Formula, Space group, Functional, Result, observed
HfVAl2, P4/mmm, HSE06, Debye characteristic temperature from elastic data 431.8 K, -
BOS, P1, r2SCAN+rVV10, elastic constant C44 16.6 GPa; elastic constant C55 12.4 GPa; elastic constant C66 10.6 GPa; elastic constant C14 5.9 GPa; elastic constant C15 -2.3 GPa; elastic constant C16 -3.3 GPa, -
delta′-niobium nitride, P63/mmc, r2SCAN, unscreened Drude plasma frequency ħω_p 3.10 eV; minimum unscreened plasma energy over polarizations 2.91 eV; energy of the lowest-lying plasmon 12.36 eV; threshold photon energy ħω_ib for interband absorption 0.59 eV; solar absorptivity of the opaque material 56 %; T_lum (film thickness 10 nm) 24 %, "NbN (Fm-3m): plasma energy 8.89 eV (film, Drude-Lorentz fit to a published dielectric function)"
Ba2CuAgGe6, Amm2, MACE-MPA-0 (machine-learned potential), lowest optical phonon frequency at Γ (imaginary shown as negative) 55.48 cm^-1, -